Simulation summary

Formula  Space group  Functional  Remark  Result  measured
AgIrO4  No. 2  r2SCAN  -  energy above hull (E_hull) 58 meV/atom; crystal binding energy relative to isolated atoms 4.05 eV per atom; total DOS at the Fermi energy 0.29 per eV per atom; bare Sommerfeld coefficient 4.08 mJ/(mol K²); crystallographic density Dx 8.23 g/cc; SOC-corrected formation energy -0.512 eV per atom  -
ZrMnGe  No. 189  r2SCAN  -  energy above hull (E_hull) 0.0 meV/atom; crystal binding energy relative to isolated atoms 4.98 eV per atom; total DOS at the Fermi energy 0.34 per eV per atom; bare Sommerfeld coefficient 2.43 mJ/(mol K²); crystallographic density Dx 7.05 g/cc  -
Ti2Pd2Pt  No. 63  r2SCAN  -  energy above hull (E_hull) 2 meV/atom; crystal binding energy relative to isolated atoms 5.44 eV per atom; total DOS at the Fermi energy 0.60 per eV per atom; bare Sommerfeld coefficient 7.05 mJ/(mol K²); crystallographic density Dx 10.89 g/cc; SOC-corrected formation energy -0.787 eV per atom  -
Cs2RbNiCl6  No. 225  r²SCAN+U+rVV10  -  energy above hull (E_hull) 95 meV/atom; total DOS at the Fermi energy 0.57 per eV per atom; bare Sommerfeld coefficient 13.4 mJ/(mol K²); crystallographic density Dx 3.40 g/cc  -
Hg3RuF6  No. 162  r2SCAN  -  energy above hull (E_hull) 39 meV/atom; crystal binding energy relative to isolated atoms 2.81 eV per atom; total DOS at the Fermi energy 0.18 per eV per atom; bare Sommerfeld coefficient 4.2 mJ/(mol K²); crystallographic density Dx 8.26 g/cc; SOC-corrected formation energy -1.516 eV per atom  -
CaCu2Ga2  I4/mmm  r2SCAN  -  energy above hull (E_hull) 28 meV/atom; crystal binding energy relative to isolated atoms 3.44 eV per atom; total DOS at the Fermi energy 0.45 per eV per atom; bare Sommerfeld coefficient 5.30 mJ/(mol K²); crystallographic density Dx 5.78 g/cc  -
ScNi2Si2  No. 139  r2SCAN  -  energy above hull (E_hull) 0.0 meV/atom; crystal binding energy relative to isolated atoms 5.34 eV per atom; total DOS at the Fermi energy 0.68 per eV per atom; bare Sommerfeld coefficient 7.95 mJ/(mol K²); crystallographic density Dx 5.29 g/cc  -
Tm2Au  No. 62  r2SCAN  4f levels left out  energy above hull (E_hull) 0.0 meV/atom; total DOS at the Fermi energy 0.71 per eV per atom; bare Sommerfeld coefficient 5.04 mJ/(mol K²); crystallographic density Dx 11.98 g/cc; SOC-corrected formation energy -0.775 eV per atom  -
NbAu8  No. 139  r2SCAN  -  energy above hull (E_hull) 73 meV/atom; crystal binding energy relative to isolated atoms 3.74 eV per atom; total DOS at the Fermi energy 0.41 per eV per atom; bare Sommerfeld coefficient 8.73 mJ/(mol K²); crystallographic density Dx 17.31 g/cc; SOC-corrected formation energy 0.008 eV per atom  -
LaY2Ag6  No. 191  r2SCAN  -  energy above hull (E_hull) 53 meV/atom; crystal binding energy relative to isolated atoms 3.52 eV per atom; total DOS at the Fermi energy 0.75 per eV per atom; bare Sommerfeld coefficient 15.84 mJ/(mol K²); crystallographic density Dx 7.79 g/cc  -
CrRh2Pd  No. 166  r2SCAN  -  energy above hull (E_hull) 80 meV/atom; crystal binding energy relative to isolated atoms 4.69 eV per atom; total DOS at the Fermi energy 0.87 per eV per atom; bare Sommerfeld coefficient 8.16 mJ/(mol K²); crystallographic density Dx 10.89 g/cc  -
Ba2LaAl2P4  C2/m  r²SCAN+rVV10  -  energy above hull (E_hull) 73 meV/atom; crystal binding energy relative to isolated atoms 4.56 eV per atom; total DOS at the Fermi energy 0.39 per eV per atom; bare Sommerfeld coefficient 8.37 mJ/(mol K²); crystallographic density Dx 4.28 g/cc  -
Th2PCl2  No. 164  r²SCAN+rVV10  -  energy above hull (E_hull) 0.0 meV/atom; crystal binding energy relative to isolated atoms 5.81 eV per atom; total DOS at the Fermi energy 0.34 per eV per atom; bare Sommerfeld coefficient 4.00 mJ/(mol K²); crystallographic density Dx 6.99 g/cc; SOC-corrected formation energy -2.026 eV per atom  -
La4PtAl  No. 11  r2SCAN  -  energy above hull (E_hull) 78 meV/atom; crystal binding energy relative to isolated atoms 4.72 eV per atom; total DOS at the Fermi energy 0.99 per eV per atom; bare Sommerfeld coefficient 13.98 mJ/(mol K²); crystallographic density Dx 7.27 g/cc; SOC-corrected formation energy -0.544 eV per atom  -
Zr4FeSe  No. 62  r2SCAN  -  energy above hull (E_hull) 78 meV/atom; crystal binding energy relative to isolated atoms 5.49 eV per atom; total DOS at the Fermi energy 0.74 per eV per atom; bare Sommerfeld coefficient 10.38 mJ/(mol K²); crystallographic density Dx 7.07 g/cc  -
KN2  No. 12  r2SCAN  -  energy above hull (E_hull) 0.0 meV/atom; crystal binding energy relative to isolated atoms 3.69 eV per atom; total DOS at the Fermi energy 0.40 per eV per atom; bare Sommerfeld coefficient 2.82 mJ/(mol K²); crystallographic density Dx 2.01 g/cc  -
U3Ga5  Cmcm  r2SCAN  -  energy above hull (E_hull) 34 meV/atom; crystal binding energy relative to isolated atoms 4.15 eV per atom; total DOS at the Fermi energy 0.67 per eV per atom; bare Sommerfeld coefficient 12.64 mJ/(mol K²); crystallographic density Dx 10.31 g/cc; SOC-corrected formation energy -0.329 eV per atom  density 10.726 g/cm³ (Pu3Pd5 type, nearly single-phase sample)
Zr3NbBi  No. 12  r2SCAN  -  energy above hull (E_hull) 95 meV/atom; crystal binding energy relative to isolated atoms 5.32 eV per atom; total DOS at the Fermi energy 0.75 per eV per atom; bare Sommerfeld coefficient 8.80 mJ/(mol K²); crystallographic density Dx 8.36 g/cc; SOC-corrected formation energy -0.149 eV per atom  -
Zr3Ni2Zn9  Immm  r2SCAN  -  energy above hull (E_hull) 30 meV/atom; crystal binding energy relative to isolated atoms 3.14 eV per atom; total DOS at the Fermi energy 0.54 per eV per atom; bare Sommerfeld coefficient 17.9 mJ/(mol K²); crystallographic density Dx 7.66 g/cc  -
Zr3Al3C  No. 227  r2SCAN  -  energy above hull (E_hull) 79 meV/atom; crystal binding energy relative to isolated atoms 5.70 eV per atom; total DOS at the Fermi energy 0.76 per eV per atom; bare Sommerfeld coefficient 12.53 mJ/(mol K²); crystallographic density Dx 5.12 g/cc  -
Cu3GeO4  No. 31  r²SCAN+U  -  energy above hull (E_hull) 91 meV/atom; total DOS at the Fermi energy 0.08 per eV per atom; bare Sommerfeld coefficient 1.60 mJ/(mol K²); crystallographic density Dx 5.88 g/cc  -
Zr4VSe8  No. 12  r2SCAN  -  energy above hull (E_hull) 0.0 meV/atom; crystal binding energy relative to isolated atoms 5.18 eV per atom; total DOS at the Fermi energy 0.37 per eV per atom; bare Sommerfeld coefficient 11.4 mJ/(mol K²); crystallographic density Dx 5.67 g/cc  -
Mg2Pd2Zn3  No. 12  r2SCAN  -  energy above hull (E_hull) 60 meV/atom; crystal binding energy relative to isolated atoms 2.73 eV per atom; total DOS at the Fermi energy 0.35 per eV per atom; bare Sommerfeld coefficient 5.74 mJ/(mol K²); crystallographic density Dx 6.70 g/cc  -
SrLa2Sn2  P4/mbm  r2SCAN  -  energy above hull (E_hull) 64 meV/atom; crystal binding energy relative to isolated atoms 4.05 eV per atom; total DOS at the Fermi energy 0.44 per eV per atom; bare Sommerfeld coefficient 5.25 mJ/(mol K²); crystallographic density Dx 5.82 g/cc; SOC-corrected formation energy -0.817 eV per atom  -
FePt7Cu4  No. 12  r2SCAN  -  energy above hull (E_hull) 45 meV/atom; crystal binding energy relative to isolated atoms 5.18 eV per atom; total DOS at the Fermi energy 0.53 per eV per atom; bare Sommerfeld coefficient 14.9 mJ/(mol K²); crystallographic density Dx 16.62 g/cc; SOC-corrected formation energy -0.164 eV per atom  -
Ca2TaPt4Ge3  No. 115  r2SCAN  -  energy above hull (E_hull) 67 meV/atom; crystal binding energy relative to isolated atoms 5.45 eV per atom; total DOS at the Fermi energy 0.64 per eV per atom; bare Sommerfeld coefficient 15.0 mJ/(mol K²); crystallographic density Dx 11.1 g/cc; SOC-corrected formation energy -0.786 eV per atom  -
Sr4Ni  No. 221  r2SCAN  -  energy above hull (E_hull) 62 meV/atom; crystal binding energy relative to isolated atoms 2.32 eV per atom; total DOS at the Fermi energy 0.69 per eV per atom; bare Sommerfeld coefficient 8.10 mJ/(mol K²); crystallographic density Dx 3.12 g/cc  -
Gd4Sb3  I-43d  r²SCAN+rVV10  -  energy above hull (E_hull) 0.0 meV/atom; crystal binding energy relative to isolated atoms 4.90 eV per atom; total DOS at the Fermi energy 0.15 per eV per atom; bare Sommerfeld coefficient 2.45 mJ/(mol K²); crystallographic density Dx 8.30 g/cc; SOC-corrected formation energy -1.253 eV per atom  formation enthalpy -811.8 kJ/mol (powder, 300 K, calorimetry)
Mn20Si12C  No. 10  r2SCAN  -  energy above hull (E_hull) 3 meV/atom; crystal binding energy relative to isolated atoms 4.25 eV per atom; total DOS at the Fermi energy 0.44 per eV per atom; bare Sommerfeld coefficient 34.3 mJ/(mol K²); crystallographic density Dx 5.97 g/cc  -
BaCo4B4  No. 86  r2SCAN  -  energy above hull (E_hull) 159 meV/atom; crystal binding energy relative to isolated atoms 5.18 eV per atom; total DOS at the Fermi energy 0.35 per eV per atom; bare Sommerfeld coefficient 7.38 mJ/(mol K²); crystallographic density Dx 6.95 g/cc  -
Cs2AgSe6  No. 2  r²SCAN+rVV10  -  energy above hull (E_hull) 41 meV/atom; crystal binding energy relative to isolated atoms 2.89 eV per atom; total DOS at the Fermi energy 0.21 per eV per atom; bare Sommerfeld coefficient 4.50 mJ/(mol K²); crystallographic density Dx 4.74 g/cc  -
Ca2RuGa  No. 160  r²SCAN+rVV10  -  energy above hull (E_hull) 93 meV/atom; crystal binding energy relative to isolated atoms 3.75 eV per atom; total DOS at the Fermi energy 0.67 per eV per atom; bare Sommerfeld coefficient 6.32 mJ/(mol K²); crystallographic density Dx 3.76 g/cc  -